Simulation summary

DFT-PBEsol gives N-Nb2O5 in C2/m (-1.5% biaxial strain in the (100) plane) a volume per atom of 13.8 Å³/atom. Measurements on unstrained Nb2O5 (C2/c) find a volume of 11.91 Å³/atom (diffraction). hybrid DFT (HSE06) predicts that 36H-silicon carbide (uniaxial [0001] strain of +1.5%) has a volume per atom of 10.4 Å³/atom. Experimentally, unstrained SiC (P3m1) has a volume of 10.33 Å³/atom (diffraction). DFT (r2SCAN) predicts that Rb2YBiO4 in P2/m has a volume per atom of 17.8 Å³/atom. DFT (r2SCAN) gives ThPa<sub>3</sub>O<sub>8</sub> in R-3m a volume per atom of 13.9 Å³/atom. DFT-PBEsol gives MnPdO<sub>4</sub> in P2<sub>1</sub>/c a volume per atom of 9.7 Å³/atom. SCAN predicts that Ta2AlC MAX phase in P63/mmc has a volume per atom of 14.1 Å³/atom. DFT (r2SCAN) predicts that Sc4C2TeS in P-6m2 has a volume per atom of 16.7 Å³/atom. DFT (r2SCAN) gives Fe<sub>2</sub>OsAl in Imma a volume per atom of 13.0 Å³/atom. MACE-MPA-0 (machine-learned potential) gives Nb<sub>2</sub>S<sub>5</sub> in Pnma a volume per atom of 24.4 Å³/atom. DFT (r2SCAN) gives BaPd<sub>2</sub>SnS<sub>4</sub> in I-42m a volume per atom of 22.9 Å³/atom. r2SCANh predicts that GdScO<sub>3</sub> (gadolinium scandate) in P6<sub>3</sub>cm has a volume per atom of 13.7 Å³/atom. As measured, GdScO3 (Pnma) has a volume of 12.47 Å³/atom (diffraction). r2SCAN+U+rVV10 predicts that CoMoTeO<sub>6</sub> in P2<sub>1</sub>2<sub>1</sub>2 has a volume per atom of 12.8 Å³/atom. Measurements on it find a volume of 12.94 Å³/atom (150 K, diffraction). DFT (r2SCAN) gives PbB<sub>2</sub>S<sub>4</sub> in P2<sub>1</sub>/c a volume per atom of 19.1 Å³/atom. DFT (r2SCAN) predicts that CrPt2Al4 in R-3m has a volume per atom of 15.3 Å³/atom. DFT (r2SCAN) gives RbErS2 in R-3m a volume per atom of 26.9 Å³/atom. When it is measured, the volume is 26.67 Å³/atom (293 K, diffraction). DFT (r2SCAN) gives RbCu<sub>2</sub>SnF<sub>8</sub> in P-1 a volume per atom of 15.6 Å³/atom. r2SCAN+rVV10 gives Pb<sub>4</sub>HfTi<sub>3</sub>O<sub>16</sub> in P2/c a volume per atom of 11.9 Å³/atom. DFT-PBEsol predicts that stannite Cu<sub>2</sub>HgSiTe<sub>4</sub> (biaxial ε<sub>∥</sub> = +2%, (110) plane) has a volume per atom of 28.0 Å³/atom. r2SCAN+rVV10 predicts that In<sub>3</sub>Se<sub>2</sub>S<sub>2</sub> in R-3m has a volume per atom of 23.7 Å³/atom. SevenNet-l3i5 (machine-learned potential) predicts that RuPtAl<sub>2</sub> in P4/mmm has a volume per atom of 13.9 Å³/atom. r2SCAN+rVV10 gives CdH<sub>3</sub>SI<sub>3</sub> in Pm a volume per atom of 28.6 Å³/atom. r2SCAN+rVV10 predicts that Sr<sub>2</sub>CdO<sub>2</sub>I<sub>2</sub> in P2<sub>1</sub>/c has a volume per atom of 25.0 Å³/atom. MACE-MPA-0 (machine-learned potential) gives Fe6Co in R-3m (at 3 GPa) a volume per atom of 11.7 Å³/atom. hybrid DFT (HSE06) gives CuGaSiTe<sub>4</sub> in I-4 a volume per atom of 29.1 Å³/atom.